Computed values

Compound & Symmetry & System & Functional & Result & measured \\
\hline
rock-salt TiC & Fm-3m, #225 & +1.6% biaxial strain in the (001) plane, other dimensions held & optB88-vdW & density of states within about 0.2 eV of the Fermi energy 0.149 states/eV per atom; direction-averaged ωp 3.473 eV; intraband plasma energy for polarisation parallel to the basal plane 3.499 eV; bare c-axis plasma frequency ωp,c 3.420 eV; direction-averaged ρλ 25.00 10⁻¹⁶ Ω m²; product of resistivity and electron mean free path in the ab plane 24.69 10⁻¹⁶ Ω m² & - \\
RbCu2TaSe4 & Ama2, #40 & - & r2SCAN+rVV10 & volume per atom 26 Å³ per atom & volume 26.66 Å³/atom (diffraction) \\